We ran r2SCAN with spin-orbit coupling on the potassium platinum iodide K2PtI6 (space group Fm-3m, No. 225) and found that its energy gap from the r2SCAN meta-GGA with spin-orbit interaction is 0.46 eV. Measurements on K2PtI6 (P4/mnc) find an optical gap of 1.36 eV (powder).